DFT results

| Formula | Symmetry | Case | observed | Method | Volume [Å³/atom] |
|---|---|---|---|---|---|
| BiCs | P4/mmm | - | - | PBE | 41.3 |
| NaAlSi | P4/nmm | - | volume = 21.03 Å³/atom (diffraction) | PBEsol | 20.5 |
| BaKPo<sub>3</sub> | Cmcm | - | - | r2SCAN+rVV10 | 44.1 |
| ZnCdO<sub>2</sub> | P3m1 | - | - | rSCAN | 13.8 |
| Pd<sub>2</sub>Th<sub>2</sub>P | I4/mmm | - | - | r2SCAN+rVV10 | 22.6 |
| Ir<sub>3</sub>Zr<sub>2</sub>HfSb<sub>3</sub> | P3m1 | - | - | r2SCAN | 21.0 |
| NaNbO3 | R3c | - | volume = 11.93 Å³/atom (84 K, diffraction) | r2SCAN+rVV10 | 11.8 |
| fcc K | - | - | K (Im-3m): volume = 72.23 Å³/atom (78 K, diffraction) | AM05 | 74.2 |
| Ge<sub>11</sub>Si<sub>3</sub> | R3 | - | - | r2SCAN+rVV10 | 22.0 |
| Cs2CdPdCl6 | Fm-3m | - | - | r2SCAN | 27.6 |
| BaMnAs2 | Pmm2 | - | - | r2SCAN | 25.9 |
| Tb<sub>2</sub>CaS<sub>4</sub> | I-42d | no spin | - | r2SCAN | 21.1 |